Calculated properties

According to DFT-HSE06, TlPbVO5 (C2/c) has a calculated band gap Eg of 3.06 eV.
At the rVV10 level, SbS (P-3m1, no. 164) (+0.5% biaxial strain in the (0001) plane) shows a calculated band gap Eg of 0.00 eV.
At the DFT-r2SCAN level, Ni2Y2SiC (Immm, no. 71) shows a calculated band gap Eg of 0.00 eV.
Measurements on BaFe2P2O8 (R-3) find an optical gap of 1.5 eV (optical spectroscopy). At the DFT-HSE06 level, BaFe2P2O8 (P3_121, no. 152) shows a calculated band gap Eg of 3.61 eV.